Calculated properties

compound & space group & system & theory & remark & result & measured \\
\hline
manganese titanium sulfide Mn$_{3}$TiS$_{6}$ & R3, #146 & calculated at 300 K & r2SCAN & metallic, and in good metals electrons carry most of the heat; the lattice part leaves out scattering by electrons, so may be too high & lattice contribution to the thermal conductivity parallel to a 2.7 W m⁻¹ K⁻¹; b-axis lattice thermal conductivity 2.7 W m⁻¹ K⁻¹; c-axis phonon thermal conductivity k$_{ph}$ 3.6 W m⁻¹ K⁻¹ & - \\
CdCl2-type NiI2 & R-3m & at 600 K & r2SCAN+U+rVV10 & - & κ$_{lat}$ 2.0 W m⁻¹ K⁻¹; phonon thermal conductivity of the isotopically pure crystal 2.0 W m⁻¹ K⁻¹; κ$_{L}$ at 100 nm grain size 1.8 W m⁻¹ K⁻¹; phonon thermal diffusivity 1.5 mm²/s; C$_{V}$/V 1.38 MJ/(m³ K); heat-capacity-weighted anharmonic linewidth-to-frequency ratio in percent 4.7 & - \\
FeAs$_{2}$O$_{6}$ & C2/m, #12 & calculated at 300 K & r2SCAN+U & - & lattice contribution to the thermal conductivity parallel to a 22 W m⁻¹ K⁻¹; b-axis lattice thermal conductivity 21 W m⁻¹ K⁻¹; c-axis phonon thermal conductivity k$_{ph}$ 9.3 W m⁻¹ K⁻¹ & - \\
SrTiN2 & P4/nmm & at 300 K & r2SCAN & - & κ$_{lat}$ 11 W m⁻¹ K⁻¹; phonon thermal conductivity of the isotopically pure crystal 11 W m⁻¹ K⁻¹; κ$_{L}$ at 100 nm grain size 7.3 W m⁻¹ K⁻¹; phonon thermal diffusivity 4.8 mm²/s; C$_{V}$/V 2.21 MJ/(m³ K); heat-capacity-weighted anharmonic linewidth-to-frequency ratio in percent 1.5 & - \\
SrYAgTe3 & Pnma & at 300 K & r2SCAN+rVV10 & - & lattice contribution to the thermal conductivity parallel to a 0.75 W m⁻¹ K⁻¹; b-axis lattice thermal conductivity 1.8 W m⁻¹ K⁻¹; c-axis phonon thermal conductivity k$_{ph}$ 0.84 W m⁻¹ K⁻¹ & - \\
zinc silicon arsenide (ZnSiAs$_{2}$) & R3m, #160 & calculated at 600 K & r2SCAN & metallic, and in good metals electrons carry most of the heat; the lattice part leaves out scattering by electrons, so may be too high & lattice contribution to the thermal conductivity parallel to a 8.5 W m⁻¹ K⁻¹; b-axis lattice thermal conductivity 8.5 W m⁻¹ K⁻¹; c-axis phonon thermal conductivity k$_{ph}$ 5.7 W m⁻¹ K⁻¹ & - \\
iron niobium sulfide FeNbS$_{5}$ & P2$_{1}$/m, #11 & calculated at 600 K & r2SCAN+rVV10 & metallic, and in good metals electrons carry most of the heat; the lattice part leaves out scattering by electrons, so may be too high & lattice contribution to the thermal conductivity parallel to a 1.1 W m⁻¹ K⁻¹; b-axis lattice thermal conductivity 5.2 W m⁻¹ K⁻¹; c-axis phonon thermal conductivity k$_{ph}$ 1.1 W m⁻¹ K⁻¹ & - \\
calcium manganate (CaMnO$_{3}$) & R$\bar{3}$, #148 & calculated at 300 K & r2SCAN+U & - & κ$_{lat}$ 9.5 W m⁻¹ K⁻¹; phonon thermal conductivity of the isotopically pure crystal 9.5 W m⁻¹ K⁻¹; κ$_{L}$ at 100 nm grain size 6.2 W m⁻¹ K⁻¹; phonon thermal diffusivity 3.5 mm²/s; C$_{V}$/V 2.69 MJ/(m³ K); heat-capacity-weighted anharmonic linewidth-to-frequency ratio in percent 1.8 & CaMnO3 (Pnma): thermal conductivity 4.15 W/(m K) (295 K) \\
strontium hydride chloride (SrHCl) & P4/nmm, #129 & calculated at 600 K & r2SCAN & - & κ$_{lat}$ 1.9 W m⁻¹ K⁻¹; phonon thermal conductivity of the isotopically pure crystal 1.9 W m⁻¹ K⁻¹; κ$_{L}$ at 100 nm grain size 1.7 W m⁻¹ K⁻¹; phonon thermal diffusivity 0.99 mm²/s; C$_{V}$/V 1.89 MJ/(m³ K); heat-capacity-weighted anharmonic linewidth-to-frequency ratio in percent 6.7 & - \\
SnSeS & C2/m & at 600 K & r2SCAN+rVV10 & - & κ$_{lat}$ 4.0 W m⁻¹ K⁻¹; phonon thermal conductivity of the isotopically pure crystal 4.0 W m⁻¹ K⁻¹; κ$_{L}$ at 100 nm grain size 2.8 W m⁻¹ K⁻¹; phonon thermal diffusivity 2.4 mm²/s; C$_{V}$/V 1.62 MJ/(m³ K); heat-capacity-weighted anharmonic linewidth-to-frequency ratio in percent 4.7 & - \\
NiAs$_{2}$O$_{4}$ & P4$_{2}$/mbc, #135 & calculated at 300 K & r2SCAN+U & - & lattice contribution to the thermal conductivity parallel to a 5.4 W m⁻¹ K⁻¹; b-axis lattice thermal conductivity 5.4 W m⁻¹ K⁻¹; c-axis phonon thermal conductivity k$_{ph}$ 9.9 W m⁻¹ K⁻¹ & - \\
Y2CS & R-3m & at 300 K & r2SCAN & - & κ$_{lat}$ 12 W m⁻¹ K⁻¹; phonon thermal conductivity of the isotopically pure crystal 12 W m⁻¹ K⁻¹; κ$_{L}$ at 100 nm grain size 8.1 W m⁻¹ K⁻¹; phonon thermal diffusivity 6.4 mm²/s; C$_{V}$/V 1.91 MJ/(m³ K); heat-capacity-weighted anharmonic linewidth-to-frequency ratio in percent 1.5 & - \\
barium phosphide BaP$_{15}$ & P$\bar{1}$, #2 & calculated at 300 K & r2SCAN+rVV10 & metallic, and in good metals electrons carry most of the heat; the lattice part leaves out scattering by electrons, so may be too high & κ$_{lat}$ 3.1 W m⁻¹ K⁻¹; phonon thermal conductivity of the isotopically pure crystal 3.1 W m⁻¹ K⁻¹; κ$_{L}$ at 100 nm grain size 2.2 W m⁻¹ K⁻¹; phonon thermal diffusivity 1.9 mm²/s; C$_{V}$/V 1.60 MJ/(m³ K); heat-capacity-weighted anharmonic linewidth-to-frequency ratio in percent 1.3 & - \\
digallium pentatelluride (Ga$_{2}$Te$_{5}$) & Cmc2$_{1}$, #36 & calculated at 600 K & r2SCAN+rVV10 & - & lattice contribution to the thermal conductivity parallel to a 2.7 W m⁻¹ K⁻¹; b-axis lattice thermal conductivity 0.70 W m⁻¹ K⁻¹; c-axis phonon thermal conductivity k$_{ph}$ 0.37 W m⁻¹ K⁻¹ & - \\
Ba2SrSc2O6 & I4/mmm & at 300 K & r2SCAN & - & lattice contribution to the thermal conductivity parallel to a 4.8 W m⁻¹ K⁻¹; b-axis lattice thermal conductivity 4.8 W m⁻¹ K⁻¹; c-axis phonon thermal conductivity k$_{ph}$ 2.5 W m⁻¹ K⁻¹ & - \\
strontium manganese titanium oxide Sr$_{4}$MnTiO$_{8}$ & Cmmm, #65 & calculated at 600 K & r2SCAN+U & - & κ$_{lat}$ 3.9 W m⁻¹ K⁻¹; phonon thermal conductivity of the isotopically pure crystal 3.9 W m⁻¹ K⁻¹; κ$_{L}$ at 100 nm grain size 3.1 W m⁻¹ K⁻¹; phonon thermal diffusivity 1.3 mm²/s; C$_{V}$/V 2.96 MJ/(m³ K); heat-capacity-weighted anharmonic linewidth-to-frequency ratio in percent 5.0 & - \\
Tb6OsI10 & P-1 & at 600 K & r2SCAN+rVV10 & - & κ$_{lat}$ 0.39 W m⁻¹ K⁻¹; phonon thermal conductivity of the isotopically pure crystal 0.39 W m⁻¹ K⁻¹; κ$_{L}$ at 100 nm grain size 0.33 W m⁻¹ K⁻¹; phonon thermal diffusivity 0.35 mm²/s; C$_{V}$/V 1.12 MJ/(m³ K); heat-capacity-weighted anharmonic linewidth-to-frequency ratio in percent 4.9 & - \\
lithium chromium fluoride Li$_{2}$CrF$_{6}$ & P2$_{1}$/c, #14 & calculated at 300 K & r2SCAN+U & - & lattice contribution to the thermal conductivity parallel to a 2.9 W m⁻¹ K⁻¹; b-axis lattice thermal conductivity 2.9 W m⁻¹ K⁻¹; c-axis phonon thermal conductivity k$_{ph}$ 2.4 W m⁻¹ K⁻¹ & - \\
NiCoFeO4 & Imma & at 600 K & r2SCAN+U & - & lattice contribution to the thermal conductivity parallel to a 18 W m⁻¹ K⁻¹; b-axis lattice thermal conductivity 16 W m⁻¹ K⁻¹; c-axis phonon thermal conductivity k$_{ph}$ 16 W m⁻¹ K⁻¹ & - \\
La$_{2}$MnAgAs$_{2}$O$_{2}$ & P$\bar{4}$m2, #115 & calculated at 300 K & r2SCAN & metallic, and in good metals electrons carry most of the heat; the lattice part leaves out scattering by electrons, so may be too high & lattice contribution to the thermal conductivity parallel to a 4.1 W m⁻¹ K⁻¹; b-axis lattice thermal conductivity 4.1 W m⁻¹ K⁻¹; c-axis phonon thermal conductivity k$_{ph}$ 1.4 W m⁻¹ K⁻¹ & - \\
gold gallium selenide AuGaSe$_{2}$ & Cc, #9 & calculated at 300 K & r2SCAN+rVV10 & - & κ$_{lat}$ 1.1 W m⁻¹ K⁻¹; phonon thermal conductivity of the isotopically pure crystal 1.2 W m⁻¹ K⁻¹; κ$_{L}$ at 100 nm grain size 0.80 W m⁻¹ K⁻¹; phonon thermal diffusivity 0.69 mm²/s; C$_{V}$/V 1.66 MJ/(m³ K); heat-capacity-weighted anharmonic linewidth-to-frequency ratio in percent 5.2 & - \\
barium manganese arsenide (BaMn$_{2}$As$_{2}$) & I4/mmm, #139 & calculated at 300 K & r2SCAN & - & κ$_{lat}$ 4.1 W m⁻¹ K⁻¹; phonon thermal conductivity of the isotopically pure crystal 4.1 W m⁻¹ K⁻¹; κ$_{L}$ at 100 nm grain size 2.9 W m⁻¹ K⁻¹; phonon thermal diffusivity 2.4 mm²/s; C$_{V}$/V 1.69 MJ/(m³ K); heat-capacity-weighted anharmonic linewidth-to-frequency ratio in percent 1.2 & - \\
Mg3HgSe4 & Pmn21 & at 300 K & r2SCAN+rVV10 & - & κ$_{lat}$ 2.2 W m⁻¹ K⁻¹; phonon thermal conductivity of the isotopically pure crystal 2.2 W m⁻¹ K⁻¹; κ$_{L}$ at 100 nm grain size 1.3 W m⁻¹ K⁻¹; phonon thermal diffusivity 1.5 mm²/s; C$_{V}$/V 1.44 MJ/(m³ K); heat-capacity-weighted anharmonic linewidth-to-frequency ratio in percent 1.9 & - \\
manganese gallium aluminum oxide MnGaAlO$_{4}$ & Cmcm, #63 & calculated at 600 K & r2SCAN+U & - & κ$_{lat}$ 6.8 W m⁻¹ K⁻¹; phonon thermal conductivity of the isotopically pure crystal 6.8 W m⁻¹ K⁻¹; κ$_{L}$ at 100 nm grain size 5.3 W m⁻¹ K⁻¹; phonon thermal diffusivity 2.0 mm²/s; C$_{V}$/V 3.35 MJ/(m³ K); heat-capacity-weighted anharmonic linewidth-to-frequency ratio in percent 3.2 & - \\
silver aluminum tin selenide AgAlSnSe$_{4}$ & I$\bar{4}$, #82 & calculated at 600 K & r2SCAN+rVV10 & - & κ$_{lat}$ 0.92 W m⁻¹ K⁻¹; phonon thermal conductivity of the isotopically pure crystal 0.92 W m⁻¹ K⁻¹; κ$_{L}$ at 100 nm grain size 0.69 W m⁻¹ K⁻¹; phonon thermal diffusivity 0.60 mm²/s; C$_{V}$/V 1.53 MJ/(m³ K); heat-capacity-weighted anharmonic linewidth-to-frequency ratio in percent 5.5 & - \\
Na$_{2}$ZnGe$_{2}$Se$_{6}$ & I4/mcm, #140 & calculated at 300 K & r2SCAN+rVV10 & - & κ$_{lat}$ 1.0 W m⁻¹ K⁻¹; phonon thermal conductivity of the isotopically pure crystal 1.0 W m⁻¹ K⁻¹; κ$_{L}$ at 100 nm grain size 0.86 W m⁻¹ K⁻¹; phonon thermal diffusivity 0.67 mm²/s; C$_{V}$/V 1.54 MJ/(m³ K); heat-capacity-weighted anharmonic linewidth-to-frequency ratio in percent 5.8 & - \\
BiBO (BiB$_{3}$O$_{6}$) & Pca2$_{1}$, #29 & calculated at 600 K & r2SCAN & - & κ$_{lat}$ 3.3 W m⁻¹ K⁻¹; phonon thermal conductivity of the isotopically pure crystal 3.3 W m⁻¹ K⁻¹; κ$_{L}$ at 100 nm grain size 3.0 W m⁻¹ K⁻¹; phonon thermal diffusivity 0.85 mm²/s; C$_{V}$/V 3.83 MJ/(m³ K); heat-capacity-weighted anharmonic linewidth-to-frequency ratio in percent 2.4 & - \\
TcO3F & P21/c & at 300 K & r2SCAN+rVV10 & - & lattice contribution to the thermal conductivity parallel to a 1.1 W m⁻¹ K⁻¹; c-axis phonon thermal conductivity k$_{ph}$ 2.0 W m⁻¹ K⁻¹ & - \\
manganese ruthenium selenide MnRuSe$_{2}$ & P$\bar{4}$m2, #115 & calculated at 600 K & r2SCAN+rVV10 & metallic, and in good metals electrons carry most of the heat; the lattice part leaves out scattering by electrons, so may be too high & lattice contribution to the thermal conductivity parallel to a 6.0 W m⁻¹ K⁻¹; b-axis lattice thermal conductivity 6.0 W m⁻¹ K⁻¹; c-axis phonon thermal conductivity k$_{ph}$ 1.0 W m⁻¹ K⁻¹ & - \\
SrRh$_{2}$(SeO$_{3}$)$_{4}$ & P2/m, #10 & calculated at 300 K & r2SCAN & - & lattice contribution to the thermal conductivity parallel to a 4.2 W m⁻¹ K⁻¹; b-axis lattice thermal conductivity 6.2 W m⁻¹ K⁻¹; c-axis phonon thermal conductivity k$_{ph}$ 4.3 W m⁻¹ K⁻¹ & - \\
MgNiMn3O8 & R-3m & at 300 K & r2SCAN+U & - & κ$_{lat}$ 19 W m⁻¹ K⁻¹; phonon thermal conductivity of the isotopically pure crystal 19 W m⁻¹ K⁻¹; κ$_{L}$ at 100 nm grain size 11 W m⁻¹ K⁻¹; phonon thermal diffusivity 6.8 mm²/s; C$_{V}$/V 2.73 MJ/(m³ K); heat-capacity-weighted anharmonic linewidth-to-frequency ratio in percent 0.91 & - \\
sodium iridium oxide Na$_{4}$IrO$_{4}$ & I4/m, #87 & calculated at 300 K & r2SCAN & - & κ$_{lat}$ 4.6 W m⁻¹ K⁻¹; phonon thermal conductivity of the isotopically pure crystal 4.6 W m⁻¹ K⁻¹; κ$_{L}$ at 100 nm grain size 3.5 W m⁻¹ K⁻¹; phonon thermal diffusivity 1.8 mm²/s; C$_{V}$/V 2.61 MJ/(m³ K); heat-capacity-weighted anharmonic linewidth-to-frequency ratio in percent 2.9 & - \\